[r2SCAN] monoclinic HgK₂SiTe₆Zn₂ [C2/c], temperature: 300: maximum directional lattice thermal conductivity at room temperature from the Boltzmann transport equation with r2SCAN = 0.34 W/m-K, directionally averaged lattice thermal conductivity κl at room temperature for a monoisotopic composition (Peierls–Boltzmann equation, r2SCAN) = 0.29 W/m-K, τ_4ph⁻¹/τ_tot⁻¹ for heat-carrying modes (r2SCAN-BTE, T = 300 K) = 18.3 %, Λ50 at room temperature (phonon BTE, r2SCAN) = 16.0 nm, κph,a (300 K, r2SCAN BTE) = 0.34 W/m-K, lattice thermal conductivity along the b axis at room temperature (BTE, r2SCAN) = 0.32 W/m-K
[r2SCAN+rVV10] tetragonal GeS₄Tl₂Zn [I-42m]: electron density-of-states effective mass = 0.39 m_0, Nc at room temperature = 6.1e+18 cm^-3, energy difference between the first and second conduction bands = 1.89 eV, hole effective mass = 0.73 m_0, mh* (DOS) = 1.6 m_0, effective DOS Nv (T = 300 K) = 5e+19 cm^-3
[r2SCAN+U+rVV10] trigonal Cl₈CsGeMn₂ [P-3]: E_above_hull = 138 meV atom⁻¹, ρ = 3.14 g cm⁻³
[LAK] tetragonal CrO₄Y [I4₁/a]: mean atomic volume = 12.0 A^3/atom [observed: CrO4Y (I41/amd): volume 13.17 Å³/atom (diffraction)]
[r2SCAN] orthorhombic ordered Mg₀.₅Zn₀.₅Pt [Cmmm]: lightness (L*) = 81, CIELAB a* (+ red, − green) = 0.00, b* = 5, CIELAB chroma = 5
[HSE06] monoclinic Br₃GaLi [P2₁/m]: calculated smallest direct band-gap energy Eg,dir = 4.22 eV, calculated E_gap with SO coupling = 4.17 eV
[r2SCAN with HSE06 band edges] Zn2Si2SbAs3 [C2], O on As's site, site 4c at 0.25 0.27 0.74, in the growth that favours it most: defect formation energy at the valence band maximum (q = +1) = 1.71 eV, defect formation energy at the valence band maximum (q = 0) = 2.79 eV, defect formation energy at the valence band maximum (q = -1) = 3.33 eV
[rMGGAC] hexagonal CN₂O₂Y₂ [P6₃/mmc], uniaxially strained by +1.5% along [0001]: calculated minimum direct band gap = 4.768 eV
[r2SCAN+D3(BJ)] Ga8Te5Se3 [Pm], Pm order with 19% unlike pairs: mean atomic volume = 28.2 A^3/atom
[r2SCAN] tetragonal CoRhY₂ [P4/mmm]: calculated band gap = 0.00 eV
[MACE-MPA-0 (machine-learned potential)] Na2YScS4 [P2/m]: mean atomic volume = 21.9 A^3/atom
[r2SCAN] orthorhombic Cu₂SSeSr [Cmcm]: imaginary part of the interband dielectric function at 0.5 eV = 5.2, imaginary part of the interband dielectric function at 0.75 eV = 4.8, imaginary part of the interband dielectric function at 1 eV = 4.1, imaginary part of the interband dielectric function at 1.25 eV = 4.1, imaginary part of the interband dielectric function at 1.5 eV = 6.7, imaginary part of the interband dielectric function at 2 eV = 9.7
[r2SCAN+rVV10] orthorhombic AlInS₃ [Cmc2₁], absolute temperature 600 K: median speed of the phonons responsible for heat conduction along the hardest heat-flow direction = 1.7 km/s, median phonon lifetime (heat-carrying modes, minimum-κ direction) = 38 ps
[r2SCAN] cubic In₂NRh₆ [Fm-3m]: average Bader volume of Rh = 15.4 Å3, average Bader volume of In = 14.1 Å3, average Bader volume of N = 7.0 Å3
[derived from G0W0@HSE06] rhombohedral In₂O₅Zn₂ [R3m]: G0W0 correction to the HSE06 band gap = 0.76 eV
[r2SCAN shifted to the HSE06 gap] Na2Cu2Si4O11·2H2O [P-1]: refractive index n (λ → ∞) = 1.58, ε∞ = 2.49, refractive index at 589 nm = 1.59, birefringence Δn at long wavelengths = 0.062, optical birefringence at 589 nm = 0.073, Abbe number Vd = 50